We ran r2SCAN+rVV10 on tetragonal GdAgSe2 (I41md) and found that its volume is 25 Å³/atom. We ran r2SCAN+rVV10 on Tl3Mn2UTe6 (C2/m) and found that its volume is 31 Å³/atom. When triclinic Cu3AgIn2 (P1) is calculated with r²SCAN, the volume is 16 Å³/atom. When monoclinic TiMoFe2As4 (Pm) is calculated with r²SCAN, the volume is 16 Å³/atom. When rhombohedral Sc3In2Al2N7 (R-3m) is calculated with PET-OMat-S (machine-learned potential), the volume is 11 Å³/atom. When hexagonal HoAgSn (P63mc) is calculated with r²SCAN, the volume is 23 Å³/atom. When NaLa2TaO6 (P21/c) (-1.6% biaxial strain in the (010) plane) is calculated with HSE06, the volume is 14 Å³/atom. We ran r²SCAN on K2Ta2O3F6 (Pnma) and found that its volume is 16 Å³/atom. Experiment gives it a volume of 15.89 Å³/atom (diffraction). We ran LDA on L12 TaIr3 (under 4 GPa pressure) and found that its volume is 14 Å³/atom. As measured, TaIr3 (Pm-3m) at ambient pressure has a volume of 14.67 Å³/atom (diffraction). We ran PBEsol on TiVFeCo (F-43m) (+1.6% biaxial strain in the (001) plane) and found that its volume is 12 Å³/atom. We ran r²SCAN on monoclinic Ba3RhGa3 (C2/m) and found that its volume is 31 Å³/atom. We ran r²SCAN on Li3In3RhO8 (R-3m) and found that its volume is 11 Å³/atom.